DFT results

| crystal | space group | case | theory | remark | result | observed |
|---|---|---|---|---|---|---|
| MnB4O6N | I-4m2, #119 | - | r²SCAN | - | maximum local moment m_max 3.26 μ_B; saturation magnetization 0.49 T | - |
| BiSnO2Br | P4/mmm, #123 | - | r2SCAN+rVV10 | - | heat of formation -1.29 eV atom⁻¹ | - |
| rhombohedral sodium hexafluoroarsenate | R-3, #148 | - | r²SCAN | - | mass density 3.23 g/cm^3; energy above the convex hull of competing phases -184 meV atom⁻¹; E_coh 3.74 eV atom⁻¹ | - |
| ScGaO3 | P63/mmc | - | GGA-PBEsol | - | atomic volume 11.0 A^3/atom | - |
| BiIrTe | P213, #198 | - | rev-vdW-DF2 | - | theoretical VBM–CBM gap 0.40 eV | - |
| Ce2Mn6Cu2Al9 | R-3m, #166 | - | the learned potential PET-OMATPES, at its own relaxed structure and not DFT's | - | volume after relaxation with a machine learning potential 16.65 A^3/atom; ML-potential energy of formation for structures optimised with the same potential -0.314 eV atom⁻¹; ML-potential decomposition energy (negative if stable, all structures relaxed with the same potential) 102 meV atom⁻¹ | - |
| ZnAl | P63/mmc, #194 | wavelength: 633, thickness: 10 | GGA-PBEsol | - | b* 0.00; CIE 1976 a,b chroma 1; solar absorption efficiency of a flat surface 11 %; visible light transmittance of a film 10 nm thick 9 %; spectral width of the hyperbolic region 0.00 eV; absolute reflectance anisotropy between polarizations at 633 nm 1 points | - |
| PrSmThAl4 | Imm2, #44 | H at an interstitial site (H_i) | r²SCAN | 4f moments left out | E_bind (single H interstitial) 0.95 eV; relaxation volume Ω_rel of an interstitial hydrogen atom -0.4 Å3; ΔM_tot of the cell on adding one H atom -0.98 μ_B | - |
| wurtzite AlAs | P63mc | -3% biaxial strain in the (0001) plane | PBE+D2 | - | E_strain 21.90 meV atom⁻¹; mean in-plane stress σ∥ (positive = tensile) -5.409 GPa | - |
| ordered Mg0.5Zn0.5Pd | P4/mmm, #123 | - | GGA-PBEsol | - | smallest principal value of the phonon-limited resistivity tensor at room temperature 3.17 μΩ·cm; resistivity anisotropy ρ_max/ρ_min 1.93; electron-phonon resistivity at 77 K in the Ziman approximation 0.82 μΩ·cm; phonon-limited temperature coefficient of resistivity α (300 K) 0.36 % per K; Drude relaxation time at room temperature 28.0 fs; ħω_p (PBEsol) 6.12 eV | - |
| RhGa2Al | P42/mnm, #136 | - | r²SCAN | - | theoretical VBM–CBM gap 0.00 eV | - |
| Ba2BiCuSe4 | Cmc21, #36 | - | r2SCAN+rVV10 | - | atomic volume 29.1 A^3/atom | - |
| ordered Si0.5Ge0.5 | P3m1, #156 | +1.2% biaxial strain in the (0001) plane | Tersoff (force field) | - | E_strain 3.752 meV atom⁻¹; mean in-plane stress σ∥ (positive = tensile) 2.316 GPa | - |
| ZnGaZrN3 | R3m | - | r²SCAN | - | heat of formation -0.95 eV atom⁻¹ | - |
| cesium dihydrogen arsenate | P21, #4 | - | r²SCAN | - | mass density 3.62 g/cm^3; energy above the convex hull of competing phases 6 meV atom⁻¹; E_coh 3.91 eV atom⁻¹ | CsH2AsO4 (I-42d): density = 3.53 g/cm³ (single crystal) |
| Mn4Co3Ni2Al6 | I4/mmm, #139 | - | r²SCAN | - | maximum local moment m_max 3.78 μ_B; saturation magnetization 0.02 T; absolute spin polarisation at the Fermi level 1 % | - |
| Mg3Ru2 | P4132, #213 | - | r²SCAN | - | mass density 5.53 g/cm^3; energy above the convex hull of competing phases -136 meV atom⁻¹; E_coh 3.68 eV atom⁻¹; Fermi-level density of states 0.36 per eV per atom | - |
| yttrium oxyhydroxide | P21/m, #11 | - | r²SCAN | - | atomic volume 11.0 A^3/atom | - |
| tantalum dioxide | P21/c, #14 | compare: mixture | PBEsol against the same mixture | - | formation energy with respect to competing phases (PBEsol) 29 meV atom⁻¹ | - |
| glaserite-type K3YbV2O8 | - | - | the Hubbard-I limit (on PBEsol, with multiplets scaled to measurement) | - | valence-band-to-4f charge-transfer energy 4.1 eV; mean lanthanide oxidation state in the Hubbard-I limit 3 | - |
| NiSnS2Br2 | R-3m, #166 | - | r2SCAN+rVV10 | the magnetic order is undecided | maximum local moment m_max 1.53 μ_B; saturation magnetization 0.17 T; energy gain of the FM state over the most stable alternative spin configuration 0.0 meV per magnetic atom | - |
| α-PbO2-type titanium dioxide | - | - | r²SCAN | - | electronic contribution to the dielectric constant from r2SCAN 6.69 | TiO2 (rutile, P42/mnm): electronic permittivity = 7.33 (low temperature) |
| marcasite-type OsAs2 | - | - | LDA | doubtful | effective mass of electrons 0.29 m₀ | - |
| U2Si | P-3m1, #164 | - | r²SCAN | - | mass density 13.60 g/cm^3; E_coh 5.24 eV atom⁻¹; Fermi-level density of states 1.813 per eV per atom | - |